Computed values

According to r²SCAN, CuPtWO<sub>6</sub> (space group Pc, no. 7) has a bulk elastic modulus of 208 GPa.

According to HSE06+SOC, conduction electrons in YAgP<sub>2</sub>S<sub>6</sub> (space group P-31c, no. 163) has a Seebeck coefficient S at T = 900 K and doping concentration 1e+18 cm⁻³ of -742 μV K⁻¹, a Seebeck coefficient S at T = 900 K and doping concentration 1e+19 cm⁻³ of -543 μV K⁻¹, a Seebeck coefficient S at T = 900 K and doping concentration 1e+20 cm⁻³ of -345 μV K⁻¹ and a Seebeck coefficient S at T = 900 K and doping concentration 1e+21 cm⁻³ of -144 μV K⁻¹.

At the r²SCAN+rVV10 level, Ir(001) on top of ScN(001) (remark: this method failed its lab check) shows a W<sub>sep</sub> of 2.30 J/m², a work of adhesion W<sub>ad</sub> (at most 2γ_metal) of 2.30 J/m² and a wetting angle of 111 degrees.

According to r²SCAN+rVV10, Tm(NO<sub>3</sub>)<sub>3</sub> (201) (space group P2<sub>1</sub>/c, no. 14) (terminated by 2 O (out of 5 O), with O (out of TmNO<sub>2</sub>), NO (out of N<sub>2</sub>O), N (out of N<sub>2</sub>O), Tm (out of TmNO<sub>2</sub>), 2 O (out of 5 O), O, 3 O (out of 5 O), NO<sub>2</sub> (out of TmNO<sub>2</sub>), NO (out of N<sub>2</sub>O), N (out of N<sub>2</sub>O), TmNO (out of TmNO<sub>2</sub>), 3 O (out of 5 O) and O beneath, from the bulk band edges) (remark: 4f levels left out) has a surface electron affinity (EA) of 4.1 eV.

At the r²SCAN+SOC level, Tl<sub>4</sub>InI<sub>5</sub> (space group I4/m, no. 87) shows an energy separation of the spin-split valence bands of 0.00 meV, a spin-splitting coefficient α<sub>VB</sub> of 0.00 eV Å, a CB spin splitting of 0.00 meV and a conduction-band spin-splitting coefficient α of 0.00 eV Å.

At the r²SCAN level, La<sub>2</sub>PdIn<sub>2</sub> (space group C2/m, no. 12) shows a 5d-projected local density of states at the Fermi level per eV per lanthanum atom of 0.80, a 4f-projected local density of states at the Fermi level per eV per lanthanum atom of 0.088, a 4d-projected local density of states at the Fermi level per eV per palladium atom of 0.16, a 5s-projected local density of states at the Fermi level per eV per indium atom of 0.042 and a 5p-projected local density of states at the Fermi level per eV per indium atom of 0.54.

At the r²SCAN+rVV10 level, BaAg<sub>2</sub>GeTeS<sub>3</sub> (space group P1, no. 1) shows a number of electrons in occupied 4d states per Ag atom of 9.8, an occupied Ag 4d band center relative to the valence band maximum of -4.26 eV, a number of electrons in occupied 5p states per Ba atom of 6.0, an occupied Ba 5p band center relative to the valence band maximum of -13.62 eV, a number of electrons in occupied 4s states per Ge atom of 1.2 and an occupied Ge 4s band center relative to the valence band maximum of -10.96 eV.

According to r²SCAN with HSE06 band edges, H<sub>i</sub> in langasite-type Ca<sub>3</sub>Al<sub>3</sub>NbSi<sub>2</sub>O<sub>14</sub> has a trap level E<sub>t</sub> − E<sub>v</sub> (0/+) of 4.22 eV and a trap depth E<sub>c</sub> − E<sub>t</sub> (0/+) of 1.37 eV.

At the HISS level, Mn3Cu3Se8 (space group R-3m) (spins up-up-down) shows a theoretical electronic band gap of 0.0 eV.

At the rVV10 level, MoSSe (space group P2<sub>1</sub>/m, no. 11) shows a theoretical electronic band gap of 0.0 eV. Experimentally, MoSSe (Janus 1H monolayer, P3m1) has an optical gap of 1.75 eV (monolayer, 77 K, photoluminescence).

At the r²SCAN level, BaCa<sub>2</sub>(PO<sub>4</sub>)<sub>2</sub> (space group R-3, no. 148) shows an E<sub>f</sub> of -3.1 eV per atom.

At the r²SCAN level, TiFeIr<sub>2</sub> (space group P4/mmm, no. 123) shows a density of 14.5 g/cm³.

At the r²SCAN level, Sc2Hf2Sn2C (space group I4/mmm) shows an ω<sub>p</sub> of 2.58 eV, an rms electron group velocity at E<sub>F</sub> of 2.76 ×10⁵ m/s, an electrical resistivity times electron MFP of 21.4 ×10⁻¹⁶ Ω m², a lowest plasma frequency ω<sub>p</sub> of 2.36 eV, a plasma frequency along the direction where it is highest of 2.69 eV and a ρ<sub>0λ</sub> along the best axis of 19.0 ×10⁻¹⁶ Ω m².

According to MACE-MPA-0 (machine-learned potential), RuRhNi<sub>2</sub>Cu<sub>8</sub> (space group I4/mmm, no. 139) has a c<sub>44</sub> of 98.44 GPa, a ν<sub>H</sub> of 0.333, a longitudinal wave velocity of the polycrystalline aggregate of 4.958 km s⁻¹, a S-wave velocity of the polycrystalline material of 2.482 km s⁻¹ and a Debye temperature from elastic wave velocities of 359.7 K.

According to r²SCAN, Ca<sub>2</sub>MgPuO<sub>6</sub> (space group P2<sub>1</sub>/c, no. 14) has a DOS effective mass m<sub>d</sub>* of the conduction band of 6.0 m_e, an effective density of states in the conduction band at 300 K of 3.7e+20 per cm³, an energy difference from the first conduction band to the next with the same spin of 0.00 eV, a ΔE from CBM to opposite-spin CBM of 0.63 eV, a hole effective mass of 4.5 m_e and a valence-band density-of-states effective mass of 3.5 m_e.

According to r²SCAN, TiFeRuRh (space group F-43m, no. 216) has a 3d-projected local density of states at the Fermi level per eV per titanium atom of 0.32, a 3d-projected local density of states at the Fermi level per eV per iron atom of 0.25, a 4d-projected local density of states at the Fermi level per eV per ruthenium atom of 0.092 and a 4d-projected local density of states at the Fermi level per eV per rhodium atom of 0.091.

According to r²SCAN+SOC, conduction electrons in BiIn<sub>2</sub>S<sub>4</sub> (space group Imma, no. 74) (remark: The undoped crystal's own electrons and holes change the coefficient by 10 μV/K or more up to 10²¹ per cm³ at 300 K, up to 10²¹ at 600 K and up to 10²¹ at 900 K, and the second set's often at heavier doping and lower temperature too. Those values hang on the overlap, and on giving electrons and holes the same relaxation time. r2SCAN can close a real gap. HSE06 gives these bands no gap) has a Seebeck coefficient S at T = 900 K and doping concentration 1e+18 cm⁻³ of -9 μV K⁻¹, a Seebeck coefficient S at T = 900 K and doping concentration 1e+19 cm⁻³ of -9 μV K⁻¹, a Seebeck coefficient S at T = 900 K and doping concentration 1e+20 cm⁻³ of -9 μV K⁻¹ and a Seebeck coefficient S at T = 900 K and doping concentration 1e+21 cm⁻³ of -4 μV K⁻¹.

According to r²SCAN, Ca<sub>2</sub>Ag<sub>3</sub>ZnAl<sub>4</sub> (space group P-4m2, no. 115) has an imaginary part of the interband dielectric function at 0.5 eV of 54, an imaginary part of the interband dielectric function at 0.75 eV of 34, an imaginary part of the interband dielectric function at 1 eV of 19, an imaginary part of the interband dielectric function at 1.25 eV of 15, an imaginary part of the interband dielectric function at 1.5 eV of 14 and an imaginary part of the interband dielectric function at 2 eV of 12.

According to r²SCAN, La2PtAg3 (space group Pmm2) has an E<sub>f</sub> of -0.5 eV per atom.

At the r²SCAN level, CaAuGaAl (space group C2/m, no. 12) shows a 3d-projected local density of states at the Fermi level per eV per calcium atom of 0.29, a 5d-projected local density of states at the Fermi level per eV per gold atom of 0.054, a 4s-projected local density of states at the Fermi level per eV per gallium atom of 0.032, a 4p-projected local density of states at the Fermi level per eV per gallium atom of 0.30 and a 3p-projected local density of states at the Fermi level per eV per aluminum atom of 0.25.

At the r²SCAN level, HfTi3Ni2 (space group Cmcm) shows an E<sub>f</sub> of -0.3 eV per atom.

According to HSE, pyroxene CaNiGe<sub>2</sub>O<sub>6</sub> has a theoretical smallest direct band-gap energy E<sub>g</sub>,dir of 4.36 eV.

At the HSE level, Pb<sub>2</sub>TaRuO<sub>6</sub> (11-20) (space group R-3, no. 148) (film thickness 11.3 Å) shows a surface electron affinity (EA) of 4.0 eV.

According to r²SCAN+rVV10, LaAgTe<sub>2</sub> (space group P2/m, no. 10) has a volume per atom of 33 Å^3/atom.